* colquiriite-type AlF6LiSr, valence-band holes: HSE06 + spin-orbit coupling (remark: The holes are so heavy that they may hop rather than move in bands, which the calculation assumes) 900 K Seebeck coefficient when doped to 1e+18 carriers per cubic centimeter 966 μV K⁻¹, 900 K Seebeck coefficient when doped to 1e+19 carriers per cubic centimeter 769 μV K⁻¹, 900 K Seebeck coefficient when doped to 1e+20 carriers per cubic centimeter 570 μV K⁻¹, 900 K Seebeck coefficient when doped to 1e+21 carriers per cubic centimeter 372 μV K⁻¹
* triclinic NiO7P2 (P-1, no. 2): r2SCAN+U stiffness matrix element C45 1.8 GPa, stiffness matrix element C46 10.3 GPa, stiffness matrix element C56 -2.0 GPa
* HfTa2S2Se4 (P3m1): LDA calculated energy band gap 0.00 eV
* orthorhombic magnesium aluminum chromium sulfide (MgAlCrS4) (Pnma, no. 62): r2SCAN (remark: the magnetic order is undecided) largest local moment 2.79 Bohr magnetons, magnetic polarization J 0.26 T, energy advantage of parallel spin alignment over the best alternative arrangement 0.0 meV per magnetic atom
* In2SeS (P-3m1): LDA lowest q = 0 optical phonon frequency ν_opt (minus sign if imaginary) 20.33 cm⁻¹
* T′-CuO4Pr2 (I4/mmm, no. 139), at a temperature of 300 K: r2SCAN cutoff frequency for 50% of the phonon heat transport in 100 nm grains 113 cm⁻¹, cutoff frequency for 90% of the phonon heat transport in 100 nm grains 411 cm⁻¹
* tetragonal lithium tungsten oxide (Li4WO5) (I4, no. 79): r2SCAN ΔEf -2.36 eV/atom
* Cu2ScAlO4 (R-3m), 2 + 2 superlattice: HSE06 calculated energy band gap 3.38 eV
* hexagonal Hf-Cu compound HfCu2 (P6/mmm, no. 191): r2SCAN density of states at the Fermi level with spin-orbit coupling 0.43 per eV per atom, cohesive energy with SOC 4.74 eV/atom
* orthorhombic Sc-Cu-Al compound Sc6CuAl5 (Cmmm, no. 65): r2SCAN elastic shear modulus 42.7 GPa, Young's modulus of elasticity 109 GPa, transverse contraction ratio 0.28, D_calc 3.42 g/cm³, bulk modulus B 83.7 GPa, A^U 6.3
* C10H9ClO2 (P-1): r2SCAN+rVV10 ΔE_hull 189 meV per atom, E_coh per atom 5.02 eV/atom, D_calc 1.53 g/cm³
* hexagonal calcium iridium germanide (CaIr3Ge2) (P6/mmm, no. 191): r2SCAN Ir 5d orbital occupancy per atom 8.2, barycentre of the filled part of the Ir 5d band referenced to the Fermi energy -2.84 eV, Ge 4s orbital occupancy per atom 1.4, barycentre of the filled part of the Ge 4s band referenced to the Fermi energy -9.94 eV, Ge 4p orbital occupancy per atom 2.9, barycentre of the filled part of the Ge 4p band referenced to the Fermi energy -4.56 eV
* orthorhombic O9P2V2Zn (Pnma, no. 62): r2SCAN+U mean atoms-in-molecules (AIM) charge on Zn 1.47 e, mean atoms-in-molecules (AIM) charge on V 2.01 e, mean atoms-in-molecules (AIM) charge on P 3.88 e, mean atoms-in-molecules (AIM) charge on O -1.47 e
* hexagonal V-Pt compound VPt3 (P63/mmc, no. 194): MACE-MPA-0 (machine-learned potential) ΔEf -0.45 eV/atom [observed: VPt3 (I4/mmm): formation enthalpy = -110 kJ/mol, or -0.284 eV/atom (direct synthesis calorimetry at 1473 K)]
* film of cation-ordered rock-salt Li3NbO4(100) on hexagonal LaSeF(10-10): r2SCAN+rVV10 ideal work of separation 0.546 J/m^2, minimum distance across the interface d_min 1.83 Å, dipole potential step across the interface -0.320 eV
* FeAu3 (I4/mmm): HISS calculated energy band gap 0.00 eV
* monoclinic CuNbORbTe3Tl (P21/c, no. 14): r2SCAN magnetization M 0.00 μB per atom
* tetragonal W-Co compound WCo3 (I4/mmm, no. 139): r2SCAN magnetization M 0.54 μB per atom
* monoclinic zirconium sulfide (ZrS3) (P21/m, no. 11): HSE06 calculated minimum vertical gap between the valence and conduction bands 2.06 eV, calculated fundamental gap including spin–orbit effects 1.98 eV [observed: smallest direct gap = 2.57 eV (ZrSe3 type, single crystal, E perpendicular to b, optical absorption), optical gap = 2.08 eV (ZrSe3 type, single crystal, indirect exciton gap, E perpendicular to b, optical absorption)]
* tetragonal double perovskite Ba2O6TaY: GW (G₀W₀@r2SCAN) calculated minimum vertical gap between the valence and conduction bands 5.64 eV, quasiparticle weight at the valence band maximum 0.76, quasiparticle residue at the bottom of the conduction band 0.82, calculated fundamental gap including spin–orbit effects 5.52 eV, calculated minimum direct band gap with spin-orbit coupling 5.56 eV [observed: Ba2O6TaY (Fm-3m): band gap = 4.6 eV (powder, diffuse reflectance)]
* Pm-3n Nb3Te(110) on F-43m ScNiSb(110): r2SCAN+rVV10 with HSE06 band edges (remark: this method failed a lab check: a barrier's change between two metals on one substrate) electron Schottky barrier 0.283 eV, hole Schottky barrier 0.0775 eV
* monoclinic indium ruthenium oxide (InRuO3) (P2/c, no. 13): r2SCAN mean atomic volume 11.4 Å^3/atom
* hexagonal Y-Ni-Ir compound YNi2Ir3 (P6/mmm, no. 191): r2SCAN bare plasma frequency ωpl 4.91 eV, root-mean-square Fermi velocity 4.35 ×10⁵ m/s, electrical resistivity times electron MFP 9.48 ×10⁻¹⁶ Ω m², lowest Drude plasma frequency 4.31 eV, largest principal value of ωp 5.18 eV, ρ × λ (best axis) 8.84 ×10⁻¹⁶ Ω m²
* monoclinic GeLaN2 (C2/c, no. 15): r2SCAN m* of holes at 19° from the normal to (100) 1.4 m_e, hole effective mass at 19° from the c axis 1.8 m_e, hole mass along the b-axis 2.6 m_e
* Y3SnN (Pm-3m): r2SCAN bulk modulus B 95 GPa
* tetragonal magnesium nickel hydride (Mg2Ni2H5) (P4/mmm, no. 123): r2SCAN fraction of daylight transmitted by a 10-nm-thick film 36 %, width of the photon-energy range with hyperbolic dispersion 0.09 eV, mean imaginary dielectric constant ε₂ due to interband transitions at wavelengths of 800 to 2500 nm 9.0
* (100)-oriented triclinic Ag-Al compound Ag4Al5 surface (P-1, no. 2), film thickness 12.1 Å: HSE06 vacuum work function 4.16 eV
* rhombohedral indium bismuth sulfide (InBiS2) (R-3m, no. 166): PET-OMat-S (machine-learned potential) elastic stiffness c44 24.87 GPa, highest Γ-point phonon frequency of the simulation cell 217.9 cm⁻¹, Hill-averaged Poisson ratio 0.316, aggregate compressional wave velocity VP 3.297 km/s, polycrystalline shear wave velocity 1.709 km/s, elastic-constant Debye temperature TD 190.2 K
* rhombohedral gallium aluminum phosphide (GaAlP2) (R3m, no. 160), electrons as charge carriers: HSE06 + spin-orbit coupling peak thermoelectric power factor per relaxation time at 600 K for a thermopower magnitude of 100 μV/K or more 32 ×10¹⁰ W/(m K² s)
* TiBi2AlO6 (R3): PBEsol unit-cell edge length a 5.515 Å, length of lattice vector c 13.23 Å, D_calc 8.421 g/cm³, nearest-neighbor distance averaged over all atoms 2.002 Å
* orthorhombic mercury zinc sulfide (HgZnS2) (Pmn21, no. 31), at a temperature of 300 K: r2SCAN median mean free path of heat-carrying phonons 13 nm, median speed of heat-carrying phonons 1.6 km/s, median relaxation time of heat-carrying phonons 6.8 ps
* Os(0001) on top of TaB(111) (CrB type): r2SCAN+rVV10 ideal work of separation 5.44 J/m^2, work of adhesion Wad (at most 2γ_metal) 5.44 J/m^2, contact angle (CA) 60 degrees, equilibrium interface separation deq 1.77 Å